First-principles data

| compound | space group | case | theory | average volume per atom [A^3/atom] | experiment |
|---|---|---|---|---|---|
| CaAl2Si2-type BaMg2As2 | - | - | DFT-LDA | 26 | - |
| CsCl-type CoBe | - | - | DFT (PBEsol) | 8 | volume 8.85 Å³/atom (diffraction) |
| ZrPtSi | Pnma | - | DFT (PBEsol) | 16 | volume 16.17 Å³/atom (295 K, diffraction) |
| AgTiS2 | P-3m1 | - | DFT (PBEsol) | 17 | - |
| K2Te | Fm-3m | +2% biaxial strain in the (001) plane | PBE+D3 | 46 | unstrained K2Te (Fm-3m): volume 46.50 Å³/atom (diffraction) |
| CoOsF6 | P-1 | - | r2SCAN+U | 13 | - |
| LiI2 | P4_2/mnm | - | r2SCAN+rVV10 | 33 | - |
| indium(III) phosphide (InP) | - | -0.75% biaxial strain in the (111) plane | PBEsol+D3(BJ) | 24 | unstrained InP (F-43m): volume 25.03 Å³/atom (diffraction) |
| sodium triborate (NaB3O5) | P2_1 | no spin | r2SCAN+rVV10 | 9 | NaB3O5 (P21/c): volume 11.12 Å³/atom (diffraction) |
| Ti2TaAl | Fm-3m | - | DFT (PBE) | 17 | - |
| YScMgZn | F-43m | - | DFT (PBE) | 23 | - |
| Pt | Fm-3m | -2.4% uniaxial strain along [110] | DFT (PBEsol) | 15 | unstrained Pt (Fm-3m): volume 15.08 Å³/atom (diffraction) |
| InAlN2 | P3m1 | - | DFT (PBE) | 13 | - |
| Li6CoAl3 | Pmm2 | - | DFT (PBE) | 16 | - |
| Hf6Co8Ir8Si7 | Fm-3m | - | DFT (r2SCAN) | 14 | - |
| RbCo(CN)2 | Amm2 | - | DFT (r2SCAN) | 17 | - |
| Hg5Se2Te3 | C2 | +1.5% biaxial strain in the (001) plane | DFT-LDA | 30 | - |
| Li4LaAl8 | I4/mmm | - | DFT (PBE) | 17 | - |
| MnNiGaGe2 | P4/nmm | - | DFT (r2SCAN) | 15 | - |
| NaCu3HfS4 | P-43m | - | DFT (r2SCAN) | 21 | - |
| LaGeSbO6 | P312 | - | DFT (r2SCAN) | 13 | - |
| LuFe2B2 | I4/mmm | - | DFT (r2SCAN) | 11 | - |
| alpha-lithium aluminum oxide | R-3m | -0.8% biaxial strain in the (11-20) plane | DFT (PBE) | 8 | unstrained LiAlO2 (P41212): volume 10.52 Å³/atom (diffraction) |
| galena (PbS) | Fm-3m | at 4.5 GPa | DFT (r2SCAN) | 25 | PbS (Fm-3m) at ambient pressure: volume 25.86 Å³/atom (120 K, diffraction) |